Computed values

compound	symmetry	system	method	remark	result	expt.
anti-CdCl2-type Y2C	-	-	DFT (LDA)	-	average volume per atom 21.7 Å³/atom	volume = 22.71 Å³/atom (diffraction)
monoclinic Tl2Cu2PuTe4	C2/m	-	r2SCAN+rVV10	-	maximum spin moment within an atomic sphere 4.75 μ_B	-
orthorhombic Ca2YSe3	Immm	-	r2SCAN+rVV10	-	Im ε_inter at ħω = 0.5 eV 0.49; Im ε_inter at ħω = 0.75 eV 0.16; Im ε_inter at ħω = 1 eV 2.7; Im ε_inter at ħω = 1.25 eV 1.4; Im ε_inter at ħω = 1.5 eV 0.85; Im ε_inter at ħω = 2 eV 0.50	-
orthorhombic Fe3Ni3Pt2	Pmmm	-	DFT (r2SCAN)	-	DOS at EF with SOC 0.54 per eV per atom; E_coh with spin-orbit coupling 4.96 eV/atom	-
triclinic Sc(NH3)3Cl3	P-1	-	hybrid DFT (HSE06)	-	computed energy band gap 5.79 eV	-
orthorhombic FeNi2B	Pnma	-	DFT (r2SCAN)	-	total magnetic moment per atom 0.82 Bohr magnetons per atom	-
orthorhombic Li2PdO2(011) covered by orthorhombic Ge2ON2(100)	-	-	r2SCAN+rVV10	-	work of separation per unit area 1.13 J m⁻²; minimum interfacial distance 1.83 angstrom; interface dipole potential step ΔV 4.36 eV	-
orthorhombic NiMnSnTe3	Cmcm	-	r2SCAN+rVV10	-	Mn-site μ_spin magnitude (incl. SOC) 3.92 μ_B; total spin moment M_spin with spin–orbit coupling (SOC) 3.84 μB per formula unit	-
rhombohedral NaInO2	R-3m	-	SCAN	-	formation energy from the elements -1.89 eV/atom	-
trigonal Ac2TeSF2	P-3m1	-	hybrid DFT (HSE06)	-	computed energy band gap 2.33 eV	-
tetragonal Ti3Pd4Sb4	I-42m	-	r2SCAN shifted to the HSE06 gap	-	computed onset energy in excess of the band gap Eg 0.38 eV; photon energy hν at the 10 per micron onset of direct absorption 1.56 eV; direct optical absorption coefficient α at λ = 589 nm 60 per μm; ideal solar cell efficiency for a 0.5 μm thick absorber with direct absorption only 21.6 %	-
Dy2CuGe4O12	P-1	-	DFT (r2SCAN)	-	shear modulus of elasticity 44.2 GPa; Young's modulus E 116 GPa; Poisson's ratio 0.31; density 5.78 g/cm^3; bulk modulus 94.2 GPa; universal anisotropy 1.1	-
tetragonal AgIn5Se4S4	P-42m	-	r2SCAN+rVV10	-	root-mean-square displacement of sulfur along the c axis at 298 K 0.121 angstrom; rms vibrational amplitude of sulfur in a direction perpendicular to c at 298 K 0.117 angstrom	-
rhombohedral LiBiS2	R-3m	-	r2SCAN+D4	-	min. optical phonon freq. at Γ (imag. as negative) -101.8 1/cm; mean clamped-ion dielectric constant 6.534; directionally averaged long-wavelength refractive index 2.556; optical anisotropy Δn (ne − no) -0.842	-
CdAl3N	Pm-3m	-	hybrid DFT (HSE06)	-	computed energy band gap 0.00 eV	-
orthorhombic CaSc2S4	Pnma	-	DFT (r2SCAN)	-	shear modulus of elasticity 41 GPa; Young's modulus E 104 GPa	-
monoclinic Rb2GeS3	C2/m	Cl on the S site, site 4i at 0.39 0 0.59	r2SCAN+rVV10 with HSE06 band edges	-	zero-phonon energy for hole capture at a centre of charge 0 2.08 eV; lattice relaxation energy for hole capture by the 0 charge state 1.27 eV; average phonon energy for hole capture in charge state 0 27 meV; HR factor S, lower limit (h⁺ capture, charge state 0) 46.7; classical barrier for nonradiative hole capture in charge state 0 0.13 eV; photoluminescence peak energy for radiative recombination of a valence-band hole with the defect in charge state 0 0.81 eV	-
TiP2	Pnma	(210) surface	the study of adsorption in HSE06 (starting from r2SCAN's structures)	-	ΔE_O* (HSE06) -0.258 eV	-
triclinic C13H15NO4	P-1	-	r2SCAN+rVV10	-	shortest C–H distance 1.08 angstrom; shortest C–O distance 1.21 angstrom; shortest C–N distance 1.29 angstrom; shortest C–C distance 1.39 angstrom; shortest O–N distance 1.40 angstrom	-
cubic BaSnO3(100) covered by hexagonal C(0001)	-	-	r2SCAN+rVV10	this method failed a lab check: work of separation	work of separation per unit area 0.448 J m⁻²	-
HfZr5N5	C2/m	-	r2SCAN with the coupling to phonons	-	electronic specific heat coefficient γ calculated with r2SCAN 17.90 mJ/(mol K²)	-
orthorhombic Sn(SCN)F	Pnma	-	r2SCAN+rVV10 and r2SCAN	-	Frohlich constant for electrons 5.27; electron-polaron binding energy Eb 152 meV; average energy of the polar longitudinal-optic modes 27 meV	-
orthorhombic ordered Cu3Sn0.5Si0.5	Pmm2	-	DFT (r2SCAN)	-	zz component of the Sn electric-field-gradient tensor in its principal axis system 2.40 ×10²¹ V/m²; asymmetry parameter of the electric field gradient at Sn 0.02; zz component of the Si electric-field-gradient tensor in its principal axis system 1.41 ×10²¹ V/m²; asymmetry parameter of the electric field gradient at Si 0.84	-
BaCaGeO4	P21/m	-	DFT (r2SCAN)	-	Ba 5p PDOS per atom integrated over occupied states 5.9; band center ε_5p − E_VBM of occupied Ba states -10.51 eV; Ge 4s PDOS per atom integrated over occupied states 0.5; band center ε_4s − E_VBM of occupied Ge states -5.91 eV; Ge 4p PDOS per atom integrated over occupied states 1.0; band center ε_4p − E_VBM of occupied Ge states -3.21 eV	-
rhombohedral Ta3MoS7Se	R3m	neutral interstitial Mo, 36-atom cell, from the pure elements	OFR2	doubtful: it includes the strain energy of another functional's geometry	energy of formation 1.32 eV	-
Y6CrBi2	P-62m	-	r2SCAN+rVV10	-	Fermi-level density of states 0.51 per eV per atom	-
rhombohedral Sc2NiRh3	R-3m	-	DFT (r2SCAN)	-	bulk modulus B0 181 GPa	-
triclinic RbSiS3	P-1	-	r2SCAN+rVV10	-	electron effective mass m* 0.88 mₑ	-
monoclinic FeBi2HfO6 (010)	P2_1/c	9.0 Å film	DFT (r2SCAN)	-	surface electron affinity (EA) 3.27 eV	-
cubic Cs2LiInCl6	Fm-3m	-	optPBE-vdW	-	electron effective mass m* 0.52 mₑ	-
orthorhombic Sr4Fe4O11	Cmmm	neutral Fe vacancy, site 4h at 0.25 0 0.5, Fe-rich	r2SCAN+U	-	change in net magnetisation 6 μ_B	-
hexagonal AgF3	P6_122	-	hybrid DFT (HSE06)	-	computed energy band gap 2.05 eV	-